Computed values

cubic SrTiO3 (space group Pm-3m) (started as Pmmm) was studied in PBEsol, where its mean electronic relative permittivity equals 6.358, its long-wavelength refractive index (mean over directions) equals 2.522 and its birefringence (extraordinary less ordinary index) equals 0.000. When SrTiO3 (Pm-3m) is measured, the electronic permittivity is 5.1 (cubic perovskite, single crystal, ellipsometry) and the refractive index is 2.4028 (at 600 nm). When SrTiO3 (phase not stated) is measured, the size of the birefringence is 0.0024 (single crystal, fully 18O-substituted, approximate low-temperature maximum, under 1.40 kV/cm along [110], rotating analyzer).
Within HSE06, rhombohedral AgBiSe2 (space group R-3m, rhombohedral) is found to have a calculated band gap of 0.74 eV. Experiment gives AgBiSe2 (P-3m1) a band gap of 0.6 eV (at an unstated temperature).
Within DD-r2SCANH with spin-orbit coupling, AgBiP2S6 (space group P312, trigonal) is found to have a calculated band gap of 2.51 eV. Experiment gives AgBiP2S6 (P-1) a band gap of 1.7 eV (powder, 295 K, diffuse reflectance).
Mn4F15 (space group C2, monoclinic) (transition: Curie) was studied in PBE force theorem, where its Curie-Weiss temperature by the force theorem equals 162 K.
GaSiS (space group R-3m, rhombohedral) was studied in r2SCAN+D4, where its formation energy equals -0.49 eV/atom.
TaNbCN (space group P3m1) was studied in PBEsol, where its lowest optical phonon at the zone centre (negative if imaginary) equals 149.0 cm⁻¹, its resistivity from phonons at 300 K (in the basal plane) equals 23.37 μΩ cm, its resistivity from phonons at 300 K (along c) equals 35.07 μΩ cm, its electron-phonon coupling constant λ equals 0.540 and its electrons' mean free path at 300 K equals 3.925 nm.
Within r2SCAN, MoPd3 (space group I4/mmm, tetragonal) is found to have a density of states within about 0.2 eV of the Fermi level of 0.711 states/eV per atom, a mean Fermi velocity of 4.005 10⁵ m/s, a shear modulus (Hill average) of 95.09 GPa, a Young's modulus (Hill average) of 250.9 GPa, an elastic constant C11 of 311.2 GPa and an elastic constant C12 of 207.4 GPa.
spinel MnFe2O4 was studied in PBE, where its volume equals 10.8 Å³/atom. Measurements on it find a volume of 10.96 Å³/atom (diffraction).
Within GFN1-xTB (tight binding), InAl2P2As (space group I-4m2, tetragonal) is found to have an elastic constant C44 of 37.65 GPa, a Poisson's ratio (Hill average) of 0.323, a Vickers hardness (empirical estimate) of 4.142 GPa, a longitudinal speed of sound in a polycrystal of 5.330 km/s, a transverse speed of sound in a polycrystal of 2.724 km/s and an elastic Debye temperature of 320.0 K.
CaAuAs (space group P6_3/mmc, hexagonal) was studied in r2SCAN, where its density equals 7.72 g/cm³, its energy above competing phases equals -122 meV/atom, its cohesive energy equals 3.78 eV/atom and its states at Fermi level equals 0.03 per eV per atom.
MnNiSb2 (space group P-3m1, trigonal) was studied in r2SCAN+rVV10, where its density equals 7.82 g/cm³, its energy above competing phases equals 64 meV/atom, its cohesive energy equals 3.71 eV/atom and its states at Fermi level equals 0.57 per eV per atom.
Within HSE06, Ra2LuSbO6 (space group Fm-3m, cubic) is found to have a formation energy of -2.66 eV/atom.
Within PET-OMAD-S (machine-learned potential), α-Al (at 10 GPa) is found to have a shear modulus (Hill average) of 55.43 GPa, a Young's modulus (Hill average) of 144.0 GPa, an elastic constant C11 of 177.1 GPa, an elastic constant C12 of 90.68 GPa, an elastic constant C44 of 65.46 GPa and a Poisson's ratio (Hill average) of 0.299. In the lab, Al (Fm-3m) at ambient pressure shows a shear modulus of 25 GPa, a C11 of 108.2 GPa (single crystal, 293 K, isothermal), a C12 of 62.6 GPa (single crystal, 293 K, ultrasonic), a C44 of 28.5 GPa (single crystal, 293 K, ultrasonic) and a Poisson's ratio of 0.34 (pure, soft). In the lab, Al (fcc, Fm-3m) at ambient pressure shows a Young's modulus of 70.6 GPa (293 K).
Within r2SCAN, ReO2 (space group P4_2/mnm, tetragonal) is found to have a magnetic moment of 0.00 μB/atom.
Within HSE06@PBE, strontiofluorite (SrF2) is found to have a calculated band gap of 9.13 eV.
Within GW (G0W0@PBE), ScGaAl2N4 (space group I-4, tetragonal) is found to have a calculated band gap of 4.25 eV.